wurtzite gallium mononitride [No. 186]
functional: r2SCANh
theoretical band gap: 3.07 eV
experimental value: band gap 3.4 eV (2H)

Hf₂SiO₆ [No. 149]
functional: HSE06 hybrid DFT
theoretical band gap: 5.17 eV

KCuTe [P4/nmm]
functional: DFT-LDA
remark: without LO-TO splitting
top optical phonon: 158 cm⁻¹

AlLiSi [No. 129], substitutional Cd impurity at the Al site (Cd(Al)), x_Cd = 6.25%
functional: DFT (PBEsol)
density of states within about 0.4 eV of the Fermi level: 0.194 states/eV per atom

CdNi₂Ce₂ [No. 127]
functional: DFT (PBE)
energy of formation: -0.37 eV per atom

C15 Zn₂Hf, +0.8% (001) biaxial strain
functional: DFT (PBEsol)
resistivity from phonons at 300 K (in the basal plane): 68.81 μΩ cm
resistivity from phonons at 300 K (along c): 76.24 μΩ cm
electron-phonon coupling constant λ: 0.808
electrons' mean free path at 300 K: 1.817 nm

SnPb₃Po₄ [No. 221]
functional: r2SCAN meta-GGA
net moment: 0.00 μB per atom

ScB₃N₄ [No. 215]
functional: DFT (PBEsol)
density: 3.585 g/cm³
mean distance to the nearest neighbour: 1.687 Å
lattice constant a: 3.953 Å
mean distance from the Sc site to its 4 nearest neighbours: 1.920 Å

HfTiN2 [P-6m2]
functional: DFT (PBEsol)
lowest optical phonon at the zone centre (negative if imaginary): 194.8 cm⁻¹
resistivity from phonons at 300 K (in the basal plane): 26.74 μΩ cm
resistivity from phonons at 300 K (along c): 10.89 μΩ cm
electron-phonon coupling constant λ: 0.337
electrons' mean free path at 300 K: 9.197 nm

InAlN₂ [No. 156]
functional: PBE0
theoretical band gap: 2.65 eV
experimental value: Al0.5In0.5N (alloy, wurtzite, P63mc): optical gap 2.56 eV (film, sputtered on sapphire, degenerate n-type 10^20-10^21 cm-3, Burstein-Moss shifted)

AgMn2FeTe4 [P2221]
functional: r2SCAN meta-GGA
largest atomic moment: 4.36 μB
magnetisation: 0.00 T
lead of parallel spins over the best other order: -193 meV per magnetic atom

Li2TiGeO5 [P4/nmm]
functional: HSE06 hybrid DFT
volume: 10.8 Å³ per atom

MgZn2O3 [I-4m2]
functional: DFT (PBEsol)
lowest optical phonon at the zone centre (negative if imaginary): 115.6 cm⁻¹
mean lattice thermal conductivity at 300 K: 31.36 W/(m K)
lattice thermal conductivity across the c axis at 300 K: 34.70 W/(m K)
mean lattice thermal conductivity at 300 K with a single isotope of each element: 33.72 W/(m K)

RuMoTi₂ [No. 225]
functional: r2SCAN meta-GGA
theoretical band gap: 0.00 eV

Al₅Ni [No. 123]
functional: WC
theoretical band gap: 0.00 eV

PdIrSc₂ [No. 225]
functional: DFT (PBEsol)
resistivity at 300 K of a square wire 8 nm wide: 12.7 μΩ cm

dithulium trisulfide [No. 2]
functional: HSE06 hybrid DFT
remark: 4f levels left out
theoretical band gap: 3.03 eV
experimental value: Tm2S3 (cubic): band gap 2.43 eV

Mn₂LaAsF₄ [No. 160]
functional: r2SCAN+U
volume: 20.2 Å³ per atom

Ti3Al5 [Pmmm], +2% uniaxial strain along [100], other dimensions held
functional: DFT (PBEsol)
mean distance to the nearest neighbour: 2.765 Å
shortest distance from Al to its first shell of neighbours: 2.745 Å
longest distance from Al to its first shell of neighbours: 2.924 Å

rock-salt rubidium hydride
functional: DFT (PBEsol)
shear modulus (Hill average): 9.11 GPa
Young's modulus (Hill average): 21.96 GPa
elastic constant C11: 28.12 GPa
elastic constant C12: 4.55 GPa
elastic constant C44: 7.67 GPa

fcc copper, P = 6 GPa
functional: GFN1-xTB (tight binding)
volume: 13.0 Å³ per atom
experimental value: Cu (Fm-3m) at ambient pressure: volume 11.60 Å³/atom (diffraction)

MnPTe3, sheet
functional: DFT (PBE)
mean distance to the nearest neighbour: 2.523 Å
height between the outermost atoms: 3.543 Å
lattice constant a: 6.807 Å
mean distance from Mn to its 6 nearest neighbours: 2.820 Å

TiCaN₂ [No. 129]
functional: r2SCAN meta-GGA
energy of formation: -1.64 eV per atom

zinc-blende gallium monophosphide [No. 216], P = 2 GPa
functional: DFT (PBEsol)
mean electron mass: 0.31 electron masses
experimental value: GaP (zincblende, F-43m) at ambient pressure: electron mass 0.34 m_e